DFT results

Crystal & Space group & System & Method & Result & lab value \\
\hline
LuF3 & Pm-3m, #221 & - & DFT-r2SCAN & r2SCAN gap without SOC 6.65 eV & - \\
SrAuTeO6 & C2, #5 & - & DFT-r2SCAN & occupation n_2p per O atom 5.0; O 2p-band center vs. VBM (occupied states) -3.27 eV & - \\
M'-YTaO4 & P2/c & on the r2SCAN structure & GLLB-SC & calculated Eg (direct) 7.08 eV & YTaO4 (C2/c): optical gap 5.0 eV (single crystal, absorption edge from Tauc plots of polarized transmittance) \\
IrAl6Si2 & P-62m, #189 & - & DFT-r2SCAN & mean atoms-in-molecules (AIM) charge on Ir -5.00 e; mean atoms-in-molecules (AIM) charge on Al 1.69 e; mean atoms-in-molecules (AIM) charge on Si -2.56 e & - \\